Simulation summary

LAK gives Heusler Ni₂HfGa a lattice parameter along the a axis of 6.106 Å. In experiments on it, a = 6.045 Å (diffraction).
r²SCAN+D3(BJ) predicts that C3H6N10O3 in P1 (at 8 GPa) has a computed electronic band gap of 1.17 eV.
DFT-r2SCAN predicts that HfNbC in Pmn21 has a N(EF) with SOC of 0.36 per eV per atom and a cohesive energy per atom with spin-orbit coupling (SOC) of 7.30 eV atom⁻¹.
r²SCAN with HSE06 band edges predicts that Cl incorporated on the O sublattice (Cl_{O}) in C-type Y₂O₃ (under the most favorable growth conditions for the defect) (remark: further charges may be stable) has a formation energy at the VBM for charge state +1 of -2.82 eV and a formation energy at the VBM for charge state -1 of 7.48 eV.
r²SCAN+rVV10 with HSE06 band edges predicts that a Te-on-Se antisite (Te_{Se}) in Cd2 Se1 Te2 Zn1 in Cmc2₁ (under the most favorable growth conditions for the defect) has a defect formation energy E^f for a mid-gap Fermi level of -0.07 eV.
DFT-r2SCAN gives the 155Gd Mössbauer spectrum of RaGdCuO2(BO3) in P4bm an isomer shift δ at the Gd site referred to a source embedded in SmPd₃ of 0.57 mm/s, a Gd quadrupole coupling constant of 2.46 mm/s, an electric field gradient (EFG) Vzz at gadolinium nuclei of 5.60 ×10²¹ V/m² and an asymmetry parameter η of the Gd EFG tensor of 0.01.
DFT-HSE06 gives ordered LiCNSe₀.₅S₀.₅ in P1 a computed electronic band gap of 5.30 eV.
DFT-HSE06 predicts that ordered Mg₀.₂Hg₀.₈Se in P3m1 has a computed min. direct gap of 0.22 eV, a computed band-gap energy (incl. SOC) of 0.11 eV and a computed spin-orbit-corrected direct band-gap energy of 0.11 eV.
HISS predicts that ordered MoZrS₂.₅Te₁.₅ in P3m1 has a computed electronic band gap of 0.00 eV.
DFT-PBEsol predicts that ordered Ta₅Mo₀.₅W₀.₅ in C2/m (-0.75% equibiaxial strain in (001)) has a near-Fermi-level density of states (DOS, window half-width ≈ 0.4 eV) of 1.096 states/eV per atom, an E_strain of 1.690 meV/atom and a mean in-plane stress (negative in compression) of -2.307 GPa.
r²SCAN+rVV10 predicts that C₁₆H₁₁ClO₂ in P1̄ has a density-of-states mass of conduction electrons of 4.4 m_e, an effective density of states in the conduction band at 300 K of 2.3e+20 cm^-3, an energy offset of the second conduction band from the first of 0.27 eV, an effective mass of holes of 4.5 m_e, a mdh* of 7.3 m_e and a valence band effective density of states Nv at 300 K of 4.9e+20 cm^-3.
DFT-r2SCAN gives platinum nickel silicide (Pt₂NiSi) in Fmmm a N(EF) with SOC of 0.23 per eV per atom and a cohesive energy per atom with spin-orbit coupling (SOC) of 5.37 eV atom⁻¹.
PET-MAD-S 1.6 (machine-learned potential) gives ordered GaP₀.₄As₀.₆ in I4̄m2 a volume of 21.7 Å³ per atom.
DFT-r2SCAN gives Ba1 F1 Mg1 P1 in P4/nmm a static dielectric constant κ of 13.2.
r²SCAN+rVV10 gives thallium neptunium chloride (Tl₂NpCl₆) in P2₁/c a dNN(Np–Cl) of 2.60 Å and a dNN(Tl–Cl) of 3.21 Å.
DFT-r2SCAN predicts that barium iridium arsenide (BaIrAs₃) in I4mm has a bulk elastic modulus of 94 GPa.